Computed values

We ran r²SCAN+U ΔSCF, scaled to measurement on orthorhombic strontium thioaluminate in No. 66 and found that its estimated energy of Ce³⁺'s lowest 4f-5d absorption is 3.20 eV.

When Rb2GdLuO4 in P2/m is calculated with PBEsol ΔSCF, scaled to measurement, the estimated energy of Ce³⁺'s lowest 4f-5d absorption is 2.27 eV.

We ran r²SCAN+U ΔSCF, scaled to measurement on trigonal SrY3Si8CN13 in No. 143 and found that its estimated energy of Ce³⁺'s lowest 4f-5d absorption is 2.22 eV.

We ran PBEsol ΔSCF, scaled to measurement on orthorhombic La2ZrO5 in No. 62 and found that its estimated energy of Ce³⁺'s lowest 4f-5d absorption is 2.44 eV.